Calculated properties

When S substituting for O (site 3 of 3) in double perovskite lanthanum zinc titanate (1 in every 24 substituted) is calculated with GGA-PBEsol, the calculated maximum gap around the Fermi energy is 2.635 eV and the calculated occupied-unoccupied gap is 2.635 eV. When undoped La2ZnTiO6 (P21/c) is measured, the band gap is 3.9 eV (powder, diffuse reflectance).
We ran HSE06 on Hf substituting for Nb in LiNbCoAl [F-43m] (1 in 16) and found that its calculated maximum gap around the Fermi energy is 0.937 eV and its calculated occupied-unoccupied gap is 0.000 eV.
We ran r2SCAN+rVV10 on Mn substituting for Sc (site 1 of 2) in orthorhombic Sc<sub>2</sub>TiO<sub>5</sub> [Cmc2<sub>1</sub>] (1 in every 12 substituted) and found that its calculated maximum gap around the Fermi energy is 1.477 eV and its calculated occupied-unoccupied gap is 1.477 eV.
When MgCd2Zn4O7 [Cm] is calculated with HSE06, the calculated maximum gap around the Fermi energy is 2.237 eV and the calculated occupied-unoccupied gap is 2.237 eV.
When Cu substituting for Mg in bridgmanite (MgSiO3) [Pnma] (1 in 8) is calculated with HSE06, the calculated maximum gap around the Fermi energy is 3.937 eV, the calculated occupied-unoccupied gap is 3.352 eV, the net spin magnetic moment per cell is 1 Bohr magnetons and the maximum spin magnetic moment on a single atom is 0.776 Bohr magnetons. When undoped MgSiO3 (enstatite, Pbca) is measured, the band gap is 8.8 eV (300 K, normal-incidence specular reflectance).
When Cl at a substitutional site in rhombohedral graphite (carbon) (1 in every 50 substituted) is calculated with r²SCAN (remark: doubtful: the moment doesn't fit the electron count, so bands are partly filled on this k-mesh), the calculated maximum gap around the Fermi energy is 0.350 eV and the calculated occupied-unoccupied gap is 0.000 eV. When undoped C (diamond, Fd-3m) is measured, the band gap is 5.4 eV (298 K).
When vanadium substituting for Ge (site 1 of 2) in orthorhombic germanium disulfide [Fdd2] (1 in every 12 substituted) is calculated with HSE06, the calculated maximum gap around the Fermi energy is 2.164 eV, the calculated occupied-unoccupied gap is 2.164 eV, the net spin magnetic moment per cell is 1 Bohr magnetons and the maximum spin magnetic moment on a single atom is 0.998 Bohr magnetons. Measurements on undoped GeS2 (amorphous) find an optical gap of 3.15 eV.
When Fe substituting for Pt in 1T-platinum disulfide (5.56% Fe doping) is calculated with r2SCAN0 (remark: doubtful: the k-mesh, or the interpolation on it, may be too coarse), the calculated maximum gap around the Fermi energy is 0.773 eV and the net spin magnetic moment per cell is 2 Bohr magnetons. In the lab, undoped PtS2 (P-3m1) shows a band gap of 0.95 eV (layer-type structure).